Calculated properties

[MS1] ScGaAl intermetallic in P-6m2: volume = 18 A^3/atom
[SevenNet-l3i5 (machine-learned potential)] rhombohedral TiBaO3, uniaxially strained by +1.5% along [11-20]: volume = 14 A^3/atom [measured: unstrained TiBaO3 (R3m): volume 12.83 Å³/atom (diffraction)]
[r2SCANh] SnGa24Si5O48 in P2/m: volume = 11 A^3/atom
[SevenNet-l3i5 (machine-learned potential)] Cu2Co intermetallic in P-3m1: volume = 12 A^3/atom
[DFT (r2SCAN)] CaScAu2Ga2 intermetallic in P-3m1, 8 GPa: volume = 18 A^3/atom
[DFT (r2SCAN)] MgNiIr2B (magnesium nickel iridium boride) in P4/mmm: volume = 13 A^3/atom
[PET-OMAD-S (machine-learned potential)] WTaAl2 intermetallic in Cmmm: volume = 16 A^3/atom
[DFT (r2SCAN)] Cs3RbCa2F9 (cesium rubidium calcium fluoride) in P-3m1: volume = 21 A^3/atom
[DFT (r2SCAN)] La4Si2Sb in I-42d: volume = 30 A^3/atom
[r2SCAN+U] Ti2O3F in Pnnm: volume = 11 A^3/atom
[DFT (r2SCAN)] Rb4IrO5 (rubidium iridium oxide) in I4: volume = 20 A^3/atom
[r2SCAN+rVV10] CsCl-type InRh in Pm-3m: volume = 16 A^3/atom [measured: volume 16.32 Å³/atom (diffraction)]
[TM] PbSn4Se5 (lead tin selenide) in R-3m: volume = 27 A^3/atom
[DFT (r2SCAN)] YIrP (yttrium iridium phosphide) in P2_13: volume = 19 A^3/atom
[r2SCAN+U] kagome-staircase V2Ni3O8: volume = 11 A^3/atom [measured: volume 10.70 Å³/atom (diffraction)]
[hybrid DFT (HSE06)] CaHF in P4/nmm: volume = 14 A^3/atom
[DFT (r2SCAN)] Ni6IrCo in P4/mmm: volume = 11 A^3/atom
[rev-vdW-DF2] MgSiSeS2 in Cmc2_1: volume = 22 A^3/atom
[r2SCAN+rVV10] RbPuSiS4 in P-1: volume = 26 A^3/atom
[DFT (r2SCAN)] TiCu4Zn intermetallic in Pmmm: volume = 13 A^3/atom
[DFT (r2SCAN)] LiSi3N4 in Cm: volume = 11 A^3/atom
[DFT (r2SCAN)] Li3LaBi2 intermetallic in P-3m1: volume = 25 A^3/atom [measured: volume 24.06 Å³/atom (200 K, diffraction)]
[DFT (r2SCAN)] Mg2CaAsP in P3m1, (3,3) superlattice: volume = 22 A^3/atom
[r2SCAN+rVV10] PuHICl in R3m: volume = 24 A^3/atom